At the r2SCAN with HSE06 band edges level, the point defect S_O in clinocervantite (antimony tetroxide) (site 8f at 0.19 0.45 0.68) shows a (0/2−) thermodynamic transition level above the valence band edge of 3.34 eV and a (0/2−) thermodynamic transition level below the conduction band edge of 0.17 eV.
At the r2SCAN with HSE06 band edges level, O on F's site in Ba2Mg3F10 in C2/m (site 4i at 0.37 0 0.26, in the growth that favours it most) shows a defect formation energy at mid-gap of 1.32 eV.
At the DFT (r2SCAN) level, Ti3NbFe4 in P4/mmm shows an average Bader volume of Ti of 10.3 Å^3, an average Bader volume of Nb of 14.4 Å^3 and an average Bader volume of Fe of 16.4 Å^3.
According to r2SCAN+SOC, tantalum phosphide in I41md (remark: The undoped crystal's own electrons and holes change the coefficient by 10 μV/K or more up to 10²⁰ per cm³ at 300 K, up to 10²⁰ at 600 K and up to 10²¹ at 900 K, and the second set's often at heavier doping and lower temperature too. Those values, of which some even have their sign reversed, hang on the overlap, and on giving electrons and holes the same relaxation time. r2SCAN can close a real gap. HSE06 gives these bands no gap) has a Seebeck coefficient Sa of the undoped material at 300 K of -13 uV/K, a Seebeck coefficient Sa of the undoped material at 600 K of -16 uV/K, a Seebeck coefficient Sa of the undoped material at 900 K of -17 uV/K, an intrinsic Seebeck coefficient along the c axis at 300 K of -9 uV/K, an intrinsic Seebeck coefficient along the c axis at 600 K of -39 uV/K and an intrinsic Seebeck coefficient along the c axis at 900 K of -47 uV/K.
According to DFT (r2SCAN), LaFeSn3 in I4mm has a density of states at the Fermi level of 0.46 per eV per atom.
According to r2SCAN+U, CaEuFeSbO6 in Pm has an average Bader volume of Ca of 12.0 Å^3, an average Bader volume of Eu of 16.1 Å^3, an average Bader volume of Fe of 8.1 Å^3, an average Bader volume of Sb of 8.7 Å^3 and an average Bader volume of O of 12.9 Å^3.
At the MACE-MPA-0 (machine-learned potential) level, YLuCuO2 in I4mm (remark: without LO-TO splitting) shows a maximum zone-center phonon frequency (no LO-TO splitting) of 492 cm^-1.
At the DFT (r2SCAN) level, Zr3Co in Cmcm shows an atomic volume of 19.9 Å^3/atom. Experiment gives it a volume of 19.83 Å³/atom (diffraction).
According to r2SCAN+U, CsMnTiOF5 in Imma has a calculated direct gap Eg^dir of 2.39 eV.
At the PBEsol+D3(BJ) level, the point defect Te_Br in RbMgSbBr6 in P312 (5.56% Te) shows a net spin magnetic moment per cell of 1 μ_B and a maximum site-projected spin moment of 0.354 μ_B.
At the DFT (r2SCAN) level, Ruddlesden-Popper Sr3Fe2O6 in I4/mmm (+3% shear strain between [001] and [110]) (remark: not the ground state) shows a lowest optical phonon frequency at Γ (imaginary shown as negative) of 85.71 cm^-1.
At the DFT (r2SCAN) level, YMg6Ag4 in P-6m2 shows a R(450 nm) of 66 %, a R(550 nm) of 64 %, a R(633 nm) of 65 % and a R(650 nm) of 67 %.
According to optPBE-vdW, Sr3Sc2O7 in I4/mmm (on the lattice of Ba3Sc2O7) has a mean density of states in a window of roughly ±0.4 eV centred on EF of 1.015 states/eV per atom.
According to r2SCAN+SOC, C2H4F2O6Pb2S2 in C2/c has a spin-orbit-induced spin splitting in the valence band of 0.00 meV, a valence-band linear Rashba/Dresselhaus spin-splitting coefficient of 0.00 eV Å, a conduction-band spin splitting of 0.00 meV and a spin-splitting strength α in the conduction band of 0.00 eV Å.
According to r2SCAN+rVV10, Sb2SeBr in R-3m has an electron effective mass in the ab plane of 0.20 m_e and an effective electron mass in the c direction of 0.60 m_e.
According to DFT (PBEsol), AgNi2AlO4 in I-42m (-1.2% biaxial strain in the (110) plane) has a magnetic moment per atom of 0.50 μ_B/atom.
According to r2SCAN+rVV10, a two-dimensional crystal of FePbO3 in R-3 (1 layer) has a cleavage energy of 0.30 J m⁻².
According to r2SCAN+rVV10, FrRbVSe3 in C2/m has an effective mass of electrons of 4.70 m_e.
At the hybrid DFT (HSE06) level, Sr3La2CoFe4O15 in R-3m shows a calculated bandgap of 0.00 eV.
At the hybrid DFT (HSE06) level, Hf2S in P63/mmc (-1.6% uniaxial strain along [1-100]) (remark: doubtful) shows a mean density of states in a window of roughly ±0.2 eV centred on EF of 0.349 states/eV per atom.
At the r2SCAN+U level, MnFeSiO4 in Pnma shows an atomic volume of 11.3 Å^3/atom.
According to DFT (r2SCAN), Ag2AuZn8 in C2/m has an atomic volume of 16.1 Å^3/atom.
At the r2SCAN+SOC level, Zr2WSi2 in P4/mbm shows a calculated bandgap of 0.00 eV.
According to DFT (r2SCAN), Y2RhAl8 in P4/mmm has a real permittivity ε′ at 633 nm of 3.6 and an imaginary part of the dielectric function at 633 nm of 25.
According to r2SCAN+D4, a two-dimensional crystal of Po2Bi2S (two layers, turned 180°, Po over Po) has a bilayer binding energy of 0.172 J m⁻².
According to DFT (PBEsol), copper(II) hexafluorozirconate in P21/c has an atomic volume of 13.9 Å^3/atom.
At the DFT (r2SCAN) level, Pt5AgZn4 in P4/mmm shows a heat of formation of -0.52 eV atom⁻¹.
At the r2SCAN and r2SCAN+rVV10 level, Sn3GeSe4 in Pm shows a RI for light linearly polarised in the direction θ = 65° (from z), φ = 180° (from x) of 3.707, a RI for light linearly polarised in the direction θ = 25° (from z), φ = 0° (from x) of 3.817 and a refractive index nb (E ∥ b) of 3.975.
According to hybrid DFT (HSE06), K2AgSb in Cmcm has a calculated bandgap of 1.69 eV.
At the r2SCAN+rVV10 level, BaSn6Te8 in P-3 shows an average Bader volume of Ba of 32.0 Å^3, an average Bader volume of Sn of 25.3 Å^3 and an average Bader volume of Te of 40.4 Å^3.
At the r2SCAN+rVV10 level, Ba2SrBi2 in Cmc21 shows a rigidity modulus of 9.9 GPa, an elastic modulus of 25.5 GPa, a ν of 0.29, a mass density of 5.73 g/cm3, a bulk modulus −V(∂P/∂V) of 15.1 GPa and a universal anisotropy index A^U of 4.7.
At the r2SCAN+rVV10 level, a MAX-phase V2GaC(0001)/TaN(11-20) (P-6m2) stack shows a work per unit area to separate the interface into two free surfaces of 4.83 J m⁻², a minimum distance across the interface d_min of 2.08 Å and a Φ(V2GaC) − Φ(TaN) of 0.17 eV.